Rh4InSn6 in I-42m, (001) surface, 9.7 Å film by HISS -> theoretical band gap 0.00 eV
Mg₃Fe₃(PO₄)₄ in P1, triclinic by r²SCAN -> theoretical band gap 1.11 eV
Ta3Nb4 in I4/mmm, -2.4% biaxial strain in the (001) plane by HISS+SOC -> theoretical band gap 0.00 eV
RbNaAl₂Te₄ in P4/mcc, tetragonal by HSEsol -> theoretical band gap 2.17 eV
Sc6ZrSe8 in Fm-3m by r²SCAN -> theoretical band gap 0.00 eV
Cs₂Mo₃O₉(SeO₃) in P6₃, hexagonal by r²SCAN -> theoretical band gap 2.89 eV
MgTe in F-43m, +1.2% uniaxial strain along [110] by vdW-DF -> theoretical band gap 2.46 eV; vs expt.: unstrained MgTe (F-43m): band gap = 3.6 eV
Mg₃ZnSe₄ in I-42m, tetragonal by G0W0 with spin-orbit coupling -> theoretical band gap 4.00 eV
Sn₃Se₄Te₂ in P-3m1, trigonal, uniaxially strained by +1.6% along [11-20] by optB86b-vdW -> theoretical band gap 0.00 eV
MgNa₂SnS₄ in P-42m, tetragonal by rSCAN -> theoretical band gap 1.98 eV
GdAg₁₁AlAs₃Se₁₆ in Pm, monoclinic by HSE -> theoretical band gap 0.83 eV
Li₂MgRhO₄ in P2/m, monoclinic by HSE -> theoretical band gap 1.29 eV
antifluorite K₂ReCl₆ in Fm-3m, cubic by HSE -> theoretical band gap 2.72 eV
SOCl₂ in P2₁/m, monoclinic by TASK -> theoretical band gap 4.14 eV
He in Pm-3n by LDA -> theoretical band gap 17.20 eV
CuInSn in F-43m, cubic by r²SCAN -> theoretical band gap 0.00 eV
ZrAu₂ in I4/mmm, tetragonal by OFR2 -> theoretical band gap 0.00 eV
CdHg₂ZnTe₄ in P3m1, trigonal by HSE -> theoretical band gap 0.65 eV
GaAl₂Bi₃ in Pmn2₁, orthorhombic by GGA-PBEsol -> theoretical band gap 0.00 eV
In₂UO₆ in P321, trigonal by HSE -> theoretical band gap 3.78 eV
RuCuAl2 in P63mc by HSE -> theoretical band gap 0.00 eV
HfNi₂P₂ in P-3m1, trigonal by mBEEF -> theoretical band gap 0.00 eV
BaInAlSi in Pmn2₁, orthorhombic by r²SCAN -> theoretical band gap 0.00 eV
CsK2O in P-1 by HSE -> theoretical band gap 0.00 eV
Co2PtAl4 in C2/m by HSE -> theoretical band gap 0.00 eV